{"formula": "intermetallic RuRh5Pt6", "sg": "#71", "xc": "DFT (r2SCAN)", "heat of formation [eV per atom]": 0.0}
{"formula": "Cu1 P1 Se1", "sg": "#62", "case": "300 K", "xc": "DFT (r2SCAN)", "median phonon mean free path for heat conduction [nm]": 56, "median group velocity of heat-carrying phonons [km s⁻¹]": 2.3, "median relaxation time of heat-carrying phonons [ps]": 19}
{"formula": "Rb2KTlI4", "sg": "P2/m", "xc": "N12", "wavenumber of the lowest-lying optical phonon at the Brillouin zone centre (negative if imaginary) [cm-1]": 20.23}
{"formula": "Ca3SiO", "sg": "Pnma", "case": "at 1.5 GPa", "xc": "evGW0@r2SCAN", "calculated band gap E_g [eV]": 0.9, "experiment": "Ca3SiO (Pnma) at ambient pressure: band gap 0.87 eV (powder, diffuse reflectance)"}
{"formula": "As1 Bi2 Sb1 Y4", "sg": "#10", "xc": "r2SCAN+rVV10", "bulk modulus K [GPa]": 67}
{"formula": "intermetallic LuCoGa(211) surface", "sg": "#62", "xc": "DFT (r2SCAN)", "vacuum work function [eV]": 3.9}
{"formula": "HfTi2N2", "sg": "Immm", "xc": "PET-MAD-S 1.6 (machine-learned potential)", "cell volume per atom [A^3/atom]": 12}
{"formula": "nickel chromium titanium oxide NiCr2TiO6", "sg": "#146", "case": "600 K", "xc": "r2SCAN+U", "frequency below which phonons contribute 50% of κ_L in 100 nm grains [cm-1]": 120, "frequency below which phonons contribute 90% of κ_L in 100 nm grains [cm-1]": 257}
{"formula": "BaxSr1−xTiO3 (x = 0.5)–PbSnxTi1−xO3 (x = 0.5) heterointerface grown on SrTiO3(001)", "xc": "a dielectric-dependent hybrid with spin–orbit coupling", "remark": "this method failed a lab check: barrier for electrons", "conduction band offset ΔE_c (positive if lower in the first layer) [eV]": 0.388}
{"formula": "Zn2Sc6O", "sg": "Fm-3m", "xc": "hybrid DFT (HSE06)", "wavenumber of the lowest-lying optical phonon at the Brillouin zone centre (negative if imaginary) [cm-1]": -64.45}
{"formula": "As1 Cu1 N2", "sg": "#122", "xc": "PBEsol+D3", "G_H [GPa]": 58.14, "isotropic Young's modulus in the Voigt–Reuss–Hill (VRH) scheme [GPa]": 155.8, "c11 [GPa]": 207.4, "c12 [GPa]": 153.1, "c13 [GPa]": 133.5, "c33 [GPa]": 208.9}
{"formula": "intermetallic NdMg", "sg": "#221", "xc": "DFT (r2SCAN)", "R at λ = 450 nm [%]": 56, "R at λ = 550 nm [%]": 60, "R at λ = 633 nm [%]": 61, "R at λ = 650 nm [%]": 60}
{"formula": "sinoite (Si2N2O)", "case": "O_N–Vac_N", "xc": "hybrid DFT (HSE06)", "remark": "O_N–v_N(+4) can rearrange into a lower defect; O_N–v_N(+4) may not be converged; at or just beyond a band edge in HSE06", "(2+/4+) CTL above the VBM [eV]": -0.20, "(2+/4+) CTL below the CBM [eV]": 6.80}
{"formula": "NaAg2TcBr8", "sg": "P2/m", "xc": "r2SCAN+rVV10", "V_zz(Na) [×10²¹ V/m²]": 0.34, "asymmetry parameter η of the Na EFG tensor": 0.46, "magnitude of C_Q(Na) [MHz]": 0.846, "highest-frequency Na NQR line [MHz]": 0.437, "V_zz(Ag) [×10²¹ V/m²]": -2.25, "asymmetry parameter η of the Ag EFG tensor": 0.14}
{"formula": "lanthanum bismuth selenide La3BiSe3", "sg": "#221", "case": "(110) slab", "xc": "r2SCAN+rVV10", "surface ionisation energy [eV]": 4.2}
{"formula": "scandium cobalt aluminum silicide Sc3CoAl3Si2", "sg": "#189", "xc": "DFT (r2SCAN)", "magnitude of C_Q(Co) [MHz]": 22.4, "highest-frequency Co NQR line [MHz]": 4.80, "V_zz(Al) [×10²¹ V/m²]": -2.10, "asymmetry parameter η of the Al EFG tensor": 0.38, "magnitude of C_Q(Al) [MHz]": 7.45, "highest-frequency Al NQR line [MHz]": 2.18}
{"formula": "Fe3Co4Si", "sg": "Cmmm", "xc": "DFT (r2SCAN)", "average DOS within approximately ±0.4 eV of the Fermi level [states/eV per atom]": 0.399, "spin polarization near E_F [%]": -29.40, "maximum site-projected spin moment [Bohr magnetons]": 3.076, "energy difference ΔE with respect to the P4/mmm ordered configuration [meV atom⁻¹]": 24.69}
{"formula": "murdochite-type Ni6MnO8", "sg": "Fm-3m", "xc": "r2SCAN+U", "crystallographic density D_x [g/cm3]": 6.14, "E_hull (compound itself excluded from the hull) [meV atom⁻¹]": 1}
{"formula": "magnesium indium gallium oxide MgIn4GaO8", "sg": "#160", "xc": "DFT (PBEsol)", "longitudinal sound speed in the polycrystalline material [km s⁻¹]": 5.800, "isotropic aggregate V_S [km s⁻¹]": 2.863, "Debye temperature Θ_D from the average sound velocity [K]": 407.9}
{"formula": "Zr2NbGa2", "sg": "P4/mbm", "xc": "DFT (r2SCAN)", "worst-axis ρ_0λ [×10⁻¹⁶ Ω m²]": 19.4}
{"formula": "S1 Se2 Te3 Zn6", "sg": "#25", "xc": "Stillinger-Weber (force field)", "cell volume per atom [A^3/atom]": 25}
{"formula": "thallium bismuth sulfide TlBiS2", "sg": "#166", "case": "point defect N_S", "xc": "r2SCAN+rVV10 with HSE06 band edges", "(1−/0) CTL above the VBM [eV]": 0.00, "(1−/0) CTL below the CBM [eV]": 0.83}
{"formula": "Sr2Co0.5Ca0.5WO6", "sg": "#2", "case": "disordered solid solution", "xc": "r2SCAN+U", "average first-neighbour Co–O interatomic distance [Å]": 2.13, "average first-neighbour Ca–O interatomic distance [Å]": 2.26}
{"formula": "intermetallic Cu3Sn", "sg": "#194", "case": "dilute Ta impurity", "xc": "DFT (r2SCAN)", "remark": "it replaces Cu", "solution enthalpy at the solid solubility limit [eV]": 1.23, "relaxation volume ΔV_rel [Å³ per solute atom]": 9.0}